First-principles data

Compound & Symmetry & Case & Method & Result & measured \\
\hline
CrB & Cmcm & - & PBEsol & a 2.893 Å; unit cell dimension b 7.773 Å; cell length c 2.894 Å & a = 2.969, b = 7.858, c = 2.932 Å (diffraction, on the paper's own axes) \\
Cs$_{2}$RbCrOF$_{5}$ & Fmm2, #42 & - & r2SCAN+U & effective mass of holes in the b direction 5.5 m₀; m$_{h}$* along a 7.0 m₀ & - \\
YOF & P21/c & at 300 K & r2SCAN & median free path of the heat carriers 16 nm; median group velocity of heat-carrying phonons 3.1 km/s; median lifetime of the phonons responsible for heat conduction 5.1 ps & - \\
BaIr$_{2}$O$_{6}$ & P$\bar{3}$1m, #162 & - & r2SCAN & G 33.3 GPa; Young's modulus 89.6 GPa; Poisson's ratio ν 0.34; density ρ 7.55 g/cm^3; bulk modulus 81.5 GPa; elastic anisotropy index Aᵁ 1.7 & - \\
Hf$_{5}$Cd & P4/mmm, #123 & uniaxial strain ∥ [100]: -1% & r2SCAN+SOC & average DOS within approximately ±0.2 eV of the Fermi level 1.067 states/eV per atom; total energy per atom referenced to zero strain 0.714 meV/atom; applied uniaxial stress (σ > 0 for tension) -1.149 GPa & - \\
TaNb3P4 & Cm & Ti substituting for Nb (site 3 of 3), 11.1% Ti & PBEsol & computed energy gap between occupied and unoccupied states 0.000 eV & - \\
Ba$_{3}$NiIr$_{2}$O$_{9}$ & P6$_{3}$/mmc, #194 & - & HSE06 & magnitude of the largest Ni magnetic moment within atomic spheres 1.76 Bohr magnetons; magnitude of the largest Ir magnetic moment within atomic spheres 0.89 Bohr magnetons; magnitude of the largest O magnetic moment within atomic spheres 0.23 Bohr magnetons & - \\
Co2OF3 & Cmcm & - & r2SCAN+U & magnetic moment 0.2 μB per atom & - \\
ScCrPd$_{6}$ & P4/mmm, #123 & - & r2SCAN & E$_{form}$ -0.5 eV per atom & - \\
orthorhombic BaSi$_{2}$ & Pnma, #62 & - & HSE06 & computed energy band gap 1.4 eV & band gap 1.3 eV \\
RbK3H4 & I4/mmm & - & r2SCAN & electron density-of-states effective mass 0.87 m₀; conduction band effective density of states N$_{c}$ at 300 K 2e+19 cm^-3; spacing of the two lowest CBs 0.20 eV; hole effective mass m$_{p}$* 1.8 m₀; density of states effective mass of holes 2.7 m₀; effective density of states in the valence band at 300 K 1.1e+20 cm^-3 & - \\
ScGa$_{5}$N$_{6}$ & P$\bar{4}$m2, #115 & - & PET-OMat-S (machine-learned potential) & frequency of the lowest Γ-point optical mode (negative values denote imaginary frequencies) 86.50 cm⁻¹; average κ$_{L}$ at 300 K 72.62 W/m-K; κ$_{lat}$ ⊥ c at 300 K 85.90 W/m-K; lattice thermal conductivity in the c direction at 300 K 46.06 W/m-K; mean κ$_{lat}$ of the monoisotopic crystal at T = 300 K 80.08 W/m-K & - \\